At the HLE16 level, tetragonal NaCdPO4 (I-4) (biaxially strained by +3% in the (100) plane) shows an orientationally averaged electronic relative permittivity ε_r,∞ of 2.142 and a long-wavelength index of refraction (isotropic average) of 1.464.
In experiments on SrTiO3 (Pm-3m), the electronic permittivity is 5.1 (cubic perovskite, single crystal, ellipsometry) and the refractive index is 2.409 (cubic, at 589 nm, synthetic). In experiments on SrTiO3 (phase not stated), the size of the birefringence is 0.0024 (single crystal, fully 18O-substituted, approximate low-temperature maximum, under 1.40 kV/cm along [110], rotating analyzer). At the r²SCAN level, cubic SrTiO3 (Pm-3m) shows an orientationally averaged electronic relative permittivity ε_r,∞ of 5.638, a long-wavelength index of refraction (isotropic average) of 2.375 and a double refraction (n_e − n_o) of 0.000.
According to PBEsol, MgHgZnSe3 (Cm) (remark: doubtful) has an orientationally averaged electronic relative permittivity ε_r,∞ of 7.775, a mean phonon thermal conductivity κ_ph at a temperature of 300 K of 2.117 W/(m K), an average lattice thermal conductivity of the isotopically pure crystal at 300 K of 2.139 W/(m K) and a long-wavelength index of refraction (isotropic average) of 2.788.
At the PBEsol level, In2Ga2AlAs3P2 (Cm) (remark: doubtful) shows an orientationally averaged electronic relative permittivity ε_r,∞ of 12.16 and a long-wavelength index of refraction (isotropic average) of 3.487.
At the r2SCAN+D3(BJ)-ATM level, LuScSe2O6F2 (Pm) shows an orientationally averaged electronic relative permittivity ε_r,∞ of 3.082 and a long-wavelength index of refraction (isotropic average) of 1.756.
In experiments on BaO2 (I4/mmm), the refractive index is 1.85 (at 589 nm, greatest principal value). At the r²SCAN level, tetragonal BaO2 (I4/mmm) shows an orientationally averaged electronic relative permittivity ε_r,∞ of 3.357, a long-wavelength index of refraction (isotropic average) of 1.832 and a double refraction (n_e − n_o) of 0.069.